DFT results

SnSi5N8 (I-4), at the lattice parameters of GeSi5N8 by G0W0+BSE → binding energy of the lowest Q = 0 exciton 0.451 eV, optical gap (lowest bright exciton) 5.037 eV, n_BSE(589 nm) 2.241
Ba2GeO4 (I4/mmm) by HSE06+BSE → binding energy of the lowest Q = 0 exciton 0.560 eV, optical gap (lowest bright exciton) 4.007 eV, threshold energy for strong absorption (10 per micrometer) 3.869 eV, optical reflectance for 589 nm light 12.89 %, 589 nm refractive index 2.120; vs measured: Ba2GeO4 (orthorhombic, Pnma): refractive index = 1.87 (at 589 nm, greatest principal value)
InNbO4 (Pnc2), (001) plane strained biaxially by -2.4% by HSE06+BSE → binding energy of the lowest Q = 0 exciton 0.682 eV, optical gap (lowest bright exciton) 4.580 eV, n_BSE(589 nm) 2.305
LiLuS2 (R-3m) by HSE06+BSE (remark: doubtful) → binding energy of the lowest Q = 0 exciton 0.410 eV, optical gap (lowest bright exciton) 3.735 eV, n_BSE(589 nm) 2.621
α-nitrogen (N), P213 starting geometry by G0W0+BSE → binding energy of the lowest Q = 0 exciton 6.432 eV, optical gap (lowest bright exciton) 12.25 eV, n_BSE(589 nm) 1.294; vs measured: N2 (Pa-3): refractive index = 1.21 (film, at 632.8 nm, 20 K, double-laser interferometry during growth)
C6H4Br2O2S (Pc) by HSE06+BSE → binding energy of the lowest Q = 0 exciton 1.564 eV, n_BSE(589 nm) 1.949
SnC2O4 (C2/c), (001) plane strained biaxially by -1.5% by HSE06+BSE → binding energy of the lowest Q = 0 exciton 1.499 eV, optical gap (lowest bright exciton) 2.931 eV
K2MgBr2Cl2 (I4/mmm) by HSE06+BSE → binding energy of the lowest Q = 0 exciton 0.767 eV, optical gap (lowest bright exciton) 4.918 eV, n_BSE(589 nm) 1.827
NaCdPO4 (I-4), under biaxial strain of +3% in the (100) plane, other dimensions fixed by HSE06+BSE → binding energy of the lowest Q = 0 exciton 1.224 eV, optical gap (lowest bright exciton) 4.240 eV, n_BSE(589 nm) 1.666
InTaO4 (Cmcm) by HSE06+BSE → binding energy of the lowest Q = 0 exciton 0.535 eV, n_BSE(589 nm) 1.963
Mg2Si3GeO10 (P-1) by HSE06+BSE → binding energy of the lowest Q = 0 exciton 0.962 eV, n_BSE(589 nm) 1.793
Cs3SbO4 (Imm2), at the lattice parameters of Cs3BiO4 by HSE06+BSE → binding energy of the lowest Q = 0 exciton 1.674 eV, optical gap (lowest bright exciton) 3.197 eV